Simulation summary

## Sc3P2Se (#194)
r2SCAN results
unscreened plasma energy of free electrons: 3.24 eV
least unscreened plasma energy over polarisations: 0.83 eV
lowest plasmon: 17.94 eV
interband onset: 0.68 eV
sunlight absorbed by an opaque piece: 60 %
daylight through a 10 nm film: 48 %

## Ga4SnSb2Se (#121)
r2SCAN+rVV10 results
density: 5.44 g/cm³
energy above competing phases: 47 meV/atom
cohesive energy: 3.21 eV/atom

## Ni5Zn2Sn (I4/mmm)
r2SCAN results
elastic constant (C11): 258 GPa
elastic constant (C12): 117 GPa
elastic constant (C13): 158 GPa
elastic constant (C33): 218 GPa
elastic constant (C44): 108 GPa
elastic constant (C66): 80.7 GPa

## 2H-silicon carbide
a thermal average over PBEsol's bands (fitted to HSE06's, with spin-orbit coupling) results
holes' conductivity mass on HSE06's bands: 1.178 mₑ

## cubic antiperovskite Mg3SbN
derived from diffusion Monte Carlo on cohesion (with LDA's fixed nodes) and from the RPA on formation and cohesion (on r2SCAN's orbitals) results
shortfall of the RPA's cohesive energy: 0.00 eV per atom

## Zr9Ni2P4 (#127)
r2SCAN results
mean Bader charge (Zr): 1.07 e
mean Bader charge (Ni): -1.13 e
mean Bader charge (P): -1.83 e

## SrAg (#63)
r2SCAN results
colour CIELAB (L*): 82
colour CIELAB (a*): 4
colour CIELAB (b*): 0.00
colour CIELAB (C*): 4

## Li2CrCl4 (#15)
r2SCAN+U results
elastic constant (C46): -0.1 GPa

## pyrargyrite (silver thioantimonite)
HSE06 + spin-orbit coupling results
undoped carriers of each sign (900 K): 2.4e+15 per cm³

## S0.51Ge0.39Si0.1 glass
r2SCAN+rVV10 results
remark: a learned potential made the glass
density: 3.288 g/cm³
Young's modulus: 31.714 GPa
mean coordination: 2.917
mean bond length: 2.325 Å
formation energy: -0.271 eV/atom

## MgS/Zn0.125Mg0.875S on GaAs(001)
HSE06 + spin-orbit coupling results
electron barrier from the first layer into the second: -0.110 eV
hole barrier from the first layer into the second: -0.173 eV
theoretical first layer's gap: 4.534 eV
theoretical second layer's gap: 4.251 eV

## Sr2Cd(BO3)2 (C2/m)
r2SCAN results
distance to the next valence band: 0.09 eV

## Ru2TiSn (#123)
r2SCAN results
resistivity times mean free path along worst axis: 475 ×10⁻¹⁶ Ω m²

## PtSnS (#29)
HSE06 + spin-orbit coupling results
undoped conductivity over relaxation time (a, 600 K): 0.00030 ×10¹⁸ per Ω m s
undoped conductivity over relaxation time (a, 900 K): 0.018 ×10¹⁸ per Ω m s
undoped conductivity over relaxation time (b, 600 K): 0.00043 ×10¹⁸ per Ω m s
undoped conductivity over relaxation time (b, 900 K): 0.026 ×10¹⁸ per Ω m s
undoped conductivity over relaxation time (c, 600 K): 0.00040 ×10¹⁸ per Ω m s
undoped conductivity over relaxation time (c, 900 K): 0.023 ×10¹⁸ per Ω m s

## ordered Cd0.25Zn0.75Te (#215), (110) slab, terminated by CdZnTe2 over Te, from the bulk band edges
r2SCAN+rVV10 results
surface electron affinity: 3.81 eV

## GaBAl4N6 (Cm)
vdW-DF3-opt2 results
electron effective mass: 0.39 m_e

## HfZr6Zn2 (P-1)
r2SCAN results
bulk modulus: 95 GPa

## NaLiAgAs (#216)
PET-MAD-S 1.6 (machine-learned potential) results
volume: 17.7 Å³/atom

## BaAg4Sn6 (P-6m2)
r2SCAN results
absorption of a small sphere in water (400 to 700 nm): 13 μm²/μm³
absorption of a small sphere in water (700 to 1350 nm): 2.6 μm²/μm³

## Y2Ni2In3 (#12)
r2SCAN results
resistivity times mean free path along worst axis: 16.8 ×10⁻¹⁶ Ω m²

## cubic barium stannate (#221)
vdW-DF3-opt2 results
volume: 14.2 Å³/atom
measured: volume 13.87 Å³/atom (diffraction)

## zinc oxide, interstitial Cu diffusion, charge state +1
HSE06 results
remark: this method missed its lab check
migration barrier (within the (0 0 1) plane): 0.34 eV

## ZrTi2Nb (#123)
r2SCAN results
log moment slope with log volume: 1.54
hydrostatic bulk modulus: 108 GPa

## Sr2AlWO6 (I4/mmm)
r2SCAN+U results
shear modulus: 91.4 GPa
Young's modulus: 236 GPa
Poisson ratio: 0.29
density: 6.84 g/cm³
hydrostatic bulk modulus: 187 GPa
universal anisotropy index: 0.11